First-principles data

- tetragonal CsH$_4$PdRb (#118): TPSS (remark: doubtful: it includes the strain energy of another functional's geometry) mixing enthalpy with respect to P42/mnm Cs$_2$PdH$_4$ and P42/mnm Rb$_2$PdH$_4$ 5.085 meV atom⁻¹
- rhombohedral Cl$_{18}$K$_2$LaNb$_6$ (#148): r2SCAN K 3p orbital occupancy per atom 6.0, occupied K 3p band centre relative to the VBM -15.20 eV, La 5d orbital occupancy per atom 1.5, La 4f orbital occupancy per atom 0.2, occupied La 4f band centre relative to the VBM -4.23 eV, Nb 4d orbital occupancy per atom 3.7
- hexagonal Ni$_5$Pr (#191): r2SCAN (remark: 4f moments left out) logarithmic volume derivative of the magnetic moment 1.28, bulk modulus (K) 152 GPa
- B1 CsH: PBE incompressibility 9 GPa [measured: bulk modulus = 8 GPa (NaCl structure)]
- rhombohedral C$_2$Cs$_2$O$_6$Pb (#166): r²SCAN shifted to the HSE06 gap + SOC ordinary refractive index at 589 nm 1.84, refractive index along the c axis at 589 nm 1.66
- rhombohedral CuGeO$_3$ (#148): r2SCAN hydrostatic pressure coefficient of the energy gap -3.1 meV/GPa, computed V(dE_g/dV) 0.23 eV, computed volume deformation potential of the minimum direct band gap -0.30 eV, logarithmic volume derivative of the magnetic moment -0.02, bulk modulus (K) 74.2 GPa [measured: CuGeO3 (orthorhombic, Pmma): bulk modulus = 39.5 GPa (hydrostatic pressure medium, high-pressure X-ray diffraction)]
- Sc3NiAl3Sn2 (P-62m): r2SCAN density of states at the Fermi level 0.59 per eV per atom
- rhombohedral GaPt$_6$Zn$_8$ (#148): r2SCAN bare Drude plasma energy 5.96 eV, lowest bare plasma energy over all polarisations 5.63 eV, lowest plasmon excitation energy 13.20 eV, plasmonic FOM (−Re ε/Im ε) at 633 nm 0.89, α$_s$ (opaque sample) 28 %, VLT (10 nm film) 34 %
- rhombohedral Ba$_3$Lu$_4$O$_9$ (#146): HSE06 computed VBM–CBM gap 5.00 eV [measured: band gap = 5.64 eV (powder, diffuse reflectance)]
- orthorhombic Au$_2$CuMn (#59): r2SCAN formation energy -0.20 eV/atom
- monoclinic Na$_2$PuSbSe$_4$ (#10): r²SCAN+rVV10 electron effective mass along [010] 6.2 m₀, effective mass of electrons at an angle of 9° to the crystallographic a axis 6.8 m₀, m$_e$* at 9° from the ab-plane normal 31 m₀
- CeHf3O8 (P1), Al on Hf's site, site 1a at 0.48 0.51 0.95: r²SCAN with HSE06 band edges photoluminescence linewidth at room temperature for recombination of a conduction-band electron with the defect in charge state 0 0.57 eV